cotunnite hafnium oxide, [010] axis strained uniaxially by +1%
functional: GGA-PBEsol
volume: 10 Å³/atom
measured: unstrained HfO2 (P21/c): volume = 11.53 Å³/atom (diffraction)

Ti2NbAl3 (Cmmm)
functional: rev-vdW-DF2
volume: 16 Å³/atom

Mg5ZnSe3Te3 (P3m1)
functional: HSE06
volume: 29 Å³/atom

chalcopyrite BeSiP2
functional: LAK
volume: 17 Å³/atom